Computed values

Within BEEF-vdW, AgAuSn₈ (C222) is found to have a mean atomic volume of 27.4 Å³ per atom. Within r2SCAN meta-GGA, LaMn₂Ge₂ (I4/mmm) is found to have a mean atomic volume of 19.7 Å³ per atom. Ag₂Au₆In (C2/m) was studied in r2SCAN meta-GGA, where its mean atomic volume equals 17.9 Å³ per atom. Within r²SCAN+rVV10, laitakarite (Bi₄Se₃) is found to have a mean atomic volume of 30.6 Å³ per atom. In experiments on it, the volume is 30.08 Å³/atom (diffraction). Within r2SCAN meta-GGA, LaPdSb (P6₃mc) is found to have a mean atomic volume of 25.5 Å³ per atom. Within r2SCAN meta-GGA, Sn2Ge7Si (P1) is found to have a mean atomic volume of 24.7 Å³ per atom. MoAl₇ (P2/m) was studied in BEEF-vdW, where its mean atomic volume equals 15.9 Å³ per atom. LaAl2Ge2 (P-3m1) was studied in r2SCAN meta-GGA, where its mean atomic volume equals 22.5 Å³ per atom. In experiments on it, the volume is 22.43 Å³/atom (diffraction). Within r2SCAN meta-GGA, Sr₅CaMg (P4/mmm) is found to have a mean atomic volume of 51.2 Å³ per atom. CsAg2VSe3S (Ama2) was studied in r2SCAN meta-GGA, where its mean atomic volume equals 29.9 Å³ per atom. Within PET-MAD-S 1.6+D3(BJ) (machine-learned potential), K₂SBrCl₅ (I4mm) is found to have a mean atomic volume of 25.5 Å³ per atom. CaTi₂O₂(PO₄)₂ (Fdd2) was studied in r2SCAN meta-GGA, where its mean atomic volume equals 11.4 Å³ per atom. Ca2OPo (P4/nmm) was studied in DFT (PBEsol), where its mean atomic volume equals 23.3 Å³ per atom. ScFe (P6/mmm) was studied in r2SCAN meta-GGA, where its mean atomic volume equals 18.4 Å³ per atom. Within DFT (PBEsol), ordered AgScS₁.₅Se₀.₅ (C2) (biaxially strained by +1% in the (001) plane) is found to have a mean atomic volume of 24.1 Å³ per atom. Mg₂Au₂Ga (Immm) (biaxially strained by +2% in the (010) plane) was studied in PET-MAD-S 1.6 (machine-learned potential), where its mean atomic volume equals 19.2 Å³ per atom. Ce₂NSBr₂ (Pmc2₁) was studied in r²SCAN+rVV10, where its mean atomic volume equals 25.4 Å³ per atom. Within r2SCAN meta-GGA, ScMgIn₂ (P4/mmm) is found to have a mean atomic volume of 21.8 Å³ per atom. Within DFT-LDA, LiY₂C₃O₉F (P-6m2) is found to have a mean atomic volume of 9.9 Å³ per atom. Mn₄AlGe (Amm2) was studied in r2SCAN meta-GGA, where its mean atomic volume equals 14.1 Å³ per atom. Within r2SCAN meta-GGA, Li₂ScZn₄ (I4/mmm) is found to have a mean atomic volume of 15.3 Å³ per atom. Within r2SCAN meta-GGA, La3Ni4 (Immm) is found to have a mean atomic volume of 21.2 Å³ per atom. Within r²SCAN+D4, Li₂Ag₄Te₃ (P3m1) is found to have a mean atomic volume of 23.9 Å³ per atom. LaAu₅Zn (I-4m2) was studied in DFT-LDA, where its mean atomic volume equals 18.7 Å³ per atom. Within HSE06 hybrid DFT, rhodium silicide (P2₁/c) is found to have a mean atomic volume of 13.0 Å³ per atom. Experimentally, it has a volume of 13.04 Å³/atom (diffraction). Within r²SCAN+rVV10, CaEuCdSb2 (Cmc21) is found to have a mean atomic volume of 30.6 Å³ per atom. EuCo₈P₅ (Pmmn) was studied in r2SCAN meta-GGA, where its mean atomic volume equals 12.1 Å³ per atom. ZrTi2SnS8 (P2/m) (+0.75% biaxial strain in the (001) plane) was studied in GFN1-xTB (tight binding) (remark: doubtful: it relaxed to a cell whose proportions differ from the given one's by over 8%), where its mean atomic volume equals 18.2 Å³ per atom. Within rVV10, ordered HgSe₀.₅Te₀.₅ (R3m) is found to have a mean atomic volume of 27.9 Å³ per atom. zinc oxide was studied in optB88-vdW, where its mean atomic volume equals 12.1 Å³ per atom. In experiments on it, the volume is 11.90 Å³/atom (293 K, diffraction). Within r2SCAN meta-GGA, ZnGaPS (R3m) is found to have a mean atomic volume of 20.0 Å³ per atom. TiNiPtAl (F-43m) was studied in r2SCAN meta-GGA, where its mean atomic volume equals 13.9 Å³ per atom.